Simulation summary

## CsLiO (Pnma)
optB86b-vdW results
magnetic moment per atom: 0.00 μB per atom

## NbRuPtZn (I4̄m2)
DFT (r2SCAN) results
avg. Bader vol. (Nb): 12.3 Å3
avg. Bader vol. (Ru): 16.8 Å3
avg. Bader vol. (Pt): 19.3 Å3
avg. Bader vol. (Zn): 11.3 Å3

## Y3NTe3 (P21/c), (11-1) surface
r²SCAN+rVV10 results
surface ionisation energy: 5.14 eV

## ordered Sn₀.₂₅Si₀.₇₅ (Cm), (001) in-plane biaxial strain of +3%, no out-of-plane cell relaxation
GFN1-xTB (tight binding) results
remark: without LO-TO splitting
highest Γ-point phonon frequency: 433 cm-1

## KYZnSe3 (Cmcm)
r²SCAN+rVV10 shifted to the HSE06 gap results
photon energy at which the direct absorption coefficient reaches 1 μm⁻¹: 3.21 eV
theoretical E_onset − E_g: 0.20 eV
photon energy at which the direct absorption coefficient reaches 10 μm⁻¹: 3.69 eV
direct contribution to the absorption coefficient at 589 nm: 0.00 per μm
ideal solar conversion efficiency of a 0.5 micron thick PV cell without phonon-assisted absorption: 2.6 %

## ScMg₆Zn₆ (Immm)
DFT (r2SCAN) results
electric field gradient V_zz at Sc: 1.07 ×10²¹ V/m²
η of the EFG at Sc: 0.14
magnitude of C_Q(Sc): 5.70 MHz
highest zero-field quadrupole resonance frequency of the Sc nuclei: 1.22 MHz

## Zr₄IrCu (Cmmm)
DFT (r2SCAN) results
cell volume per atom: 19.3 Å³ per atom

## AgAlF5 (Immm)
hybrid DFT (HSE06) results
theoretical minimum direct band gap: 2.77 eV

## ordered Ga₀.₈₇₅Al₀.₁₂₅As (F4̄3m), Mn substitutional on Ga (MnGa), Wyckoff site 4a, x = 0, y = 0, z = 0
r²SCAN with HSE06 band edges results
remark: further charges may be stable
unpaired electron count at charge 0: 4
unpaired electron count at charge -1: 5

## monoclinic GeO₂
DFT (r2SCAN) results
theoretical minimum direct band gap: 2.91 eV
lab value: GeO2 (rutile, P42/mnm): band gap 4.6 eV (single crystal, spectroscopic ellipsometry)

## ordered MgSe₀.₂S₀.₈ (I4/mmm), at T = 300 K
DFT (r2SCAN) results
frequency ω at which the normalized cumulative κ_L of 100 nm grains reaches 50%: 125 cm-1
frequency ω at which the normalized cumulative κ_L of 100 nm grains reaches 90%: 235 cm-1

## AlN (F-43m), at 300 K
DFT (r2SCAN) results
cubic-to-harmonic force ratio in percent at classical thermal displacements: 12
percentage contribution of four-phonon processes to the scattering of heat-carrying phonons: 2
off-diagonal contribution to lattice thermal conductivity in percent: 1

## D03 Fe₃Ga (Fm3̄m), 6 GPa
WC results
density of states within about 0.2 eV of the Fermi energy: 0.892 states/eV per atom
Fermi velocity averaged over the Fermi surface: 2.494 10⁵ m/s
spin polarisation in the vicinity of the Fermi level: -42.76 %
largest single-site spin moment (m_max): 2.414 μ_B
lab value: Fe3Ga (Fm-3m) at ambient pressure: ordered moment 1.7 μB (for Fe)

## Fr₃CoF₆ (P1̄)
r²SCAN+U results
max. atomic-sphere spin moment m_s: 3.15 μ_B

## Cd3SnTe4 (Pm-3m)
CHGNet 0.3.0 (machine-learned potential) results
cell volume per atom: 30.0 Å³ per atom

## Sr₃P₂O₂S₆ (P3̄m1)
DFT (r2SCAN) results
conduction-band effective mass: 0.54 m_0

## CsCl-type YRh
PET-MAD (a learned potential that was trained on r²SCAN), at its own relaxed structure and not DFT's results
formation energy from the elements: -0.91 eV atom⁻¹
lab value: formation enthalpy -152 kJ/mol

## AlPO₄(101̄0)/cubic C(110) interface, fit 2
r²SCAN+rVV10 results
d_min (film–substrate): 1.46 Å

## Ag₇S₂ClF₂ (Imm2)
DFT (r2SCAN) results
mean net atomic charge of Ag from Bader analysis: 0.51 e
mean net atomic charge of S from Bader analysis: -0.67 e
mean net atomic charge of Cl from Bader analysis: -0.69 e
mean net atomic charge of F from Bader analysis: -0.76 e

## YCuPb (P6₃mc), n-type conduction
r²SCAN + spin-orbit coupling results
remark: The undoped crystal's own electrons and holes change the coefficient by 10 μV/K or more up to 10²¹ per cm³ at 300 K, up to 10²¹ at 600 K and up to 10²¹ at 900 K, and the second set's often at heavier doping and lower temperature too. Those values hang on the overlap, and on giving electrons and holes the same relaxation time. r2SCAN can close a real gap. HSE06 gives these bands no gap
(PF/τ)_max (300 K): 2.3 ×10¹⁰ W/(m K² s)
(PF/τ)_max (600 K): 9.1 ×10¹⁰ W/(m K² s)
(PF/τ)_max (900 K): 17 ×10¹⁰ W/(m K² s)

## Ti₅Bi₂ (C2/m)
DFT (r2SCAN) results
Fermi-level DOS projected onto Ti 3d orbitals (per eV per Ti atom): 1.04
Fermi-level DOS projected onto Bi 6s orbitals (per eV per Bi atom): 0.018
Fermi-level DOS projected onto Bi 6p orbitals (per eV per Bi atom): 0.089

## amorphous zirconium aluminum titanium oxide (Al/(Zr+Al+Ti) = 0.19, Ti/(Zr+Al+Ti) = 0.12)
r²SCAN+rVV10 results
remark: a learned potential made the glass
density (d): 5.021 g/cm3
modulus of elasticity: 145.836 GPa
average coordination number of the cations: 6.107
average distance between bonded atoms: 2.066 Å
energy of formation from the elements: -3.543 eV atom⁻¹

## ScZrRhCu (F4̄3m), 6 GPa
DFT (r2SCAN) results
lowest optical-branch frequency at the BZ center (negative for an imaginary mode): 96.78 cm-1

## Sr₈Be₂GeSi₅O₁₆(BO₃)₄ (P2)
hybrid DFT (HSE06) results
theoretical energy band gap: 6.24 eV